Formula & Symmetry & Case & Method & Result & experimental value \\
\hline
intermetallic Ba$_{2}$Ir$_{3}$PdSn$_{4}$ & P-4m2 & - & r2SCAN meta-GGA & Sn 5s electron count per atom (filled states) 1.5; Sn 5s-band center vs. E$_{F}$ (occupied states) -7.69 eV; Sn 5p electron count per atom (filled states) 2.8; Sn 5p-band center vs. E$_{F}$ (occupied states) -3.14 eV & - \\
2H-tungsten diselenide & - & under 1.5 GPa & r2SCAN+D3(BJ) & lowest Γ-point phonon frequency excluding acoustic modes (imaginary reported as negative) 27.00 cm⁻¹; directionally averaged lattice thermal conductivity κ$_{L}$ at 300 K 41.65 W/(m K); phonon thermal conductivity κ$_{ph}$ in the plane normal to c at 300 K 59.82 W/(m K); c-axis phonon thermal conductivity κ$_{ph}$ at T = 300 K 5.320 W/(m K); direction-averaged lattice contribution to the thermal conductivity at 300 K with every element isotopically pure 45.19 W/(m K) & WSe2 (P63/mmc) at ambient pressure: thermal conductivity = 40 W/(m K) (in the basal plane, 295 K, time-domain thermoreflectance), thermal conductivity = 2 W/(m K) (along c, bulk) \\
Rb4Zr6CCl18 & C2/m & - & r2SCAN+rVV10 shifted to the HSE06 gap & calculated offset of the absorption onset above the band gap 0.02 eV; energy at which direct absorption first reaches 10 per micrometre 1.94 eV; direct optical absorption coefficient α at λ = 589 nm 0.91 per μm; ideal PCE at 0.5 μm absorber thickness (direct transitions only) 10.4 % & - \\
BaPd2Zn9 & I41/amd & - & r2SCAN meta-GGA & worst-axis resistivity scaling figure of merit ρ$_{0}$ × λ 18.2 ×10⁻¹⁶ Ω m² & - \\